Within DFT (r2SCAN), MoGa$_{16}$Si$_{15}$O$_{48}$ (P312) is found to have an atomic volume of 11.6 Å3/atom.
Within Stillinger-Weber (force field), zinc blende gallium nitride (F$\bar{4}$3m) (+2.4% (110) biaxial strain) is found to have an atomic volume of 11.8 Å3/atom. As measured, unstrained GaN (P63mc) has a volume of 11.52 Å³/atom (diffraction).